First-principles data

r²SCAN run on GdPtGe (space group P-6m2, hexagonal) finished: density = 11.59 g/cm³, cohesive energy = 5.67 eV/atom, states at Fermi level = 0.50 per eV per atom
r²SCAN run on β-Ti3Au (space group Pm-3n, cubic) finished: density = 8.61 g/cm³, energy above competing phases = -109 meV/atom, cohesive energy = 4.75 eV/atom, states at Fermi level = 0.86 per eV per atom
r²SCAN run on ScRu2 (space group Fd-3m, cubic) finished: energy of formation = -0.37 eV/atom
r²SCAN run on Ba3CaIr2O9 (space group P-3m1, trigonal) (remark: the magnetic order is undecided) finished: largest atomic moment = 0.82 μB, magnetisation = 0.22 T, size of the spin polarisation at Fermi level = 100 %, lead of parallel spins over the best other order = 1 meV per magnetic atom
r2SCAN+rVV10 run on CaBrCl (space group Pmn21, orthorhombic) finished: density = 3.16 g/cm³, cohesive energy = 4.19 eV/atom
r²SCAN run on GeSiO4 (space group P-421m, tetragonal) finished: net moment = 0.00 μB/atom
r²SCAN run on Bi2O3 (space group Pna21) finished: volume = 16.9 Å³/atom; vs experiment: Bi2O3 (P-421c): volume 16.91 Å³/atom (diffraction)
r²SCAN run on Li2Ca2(CO3)3 (space group P1, triclinic) finished: net moment = 0.00 μB/atom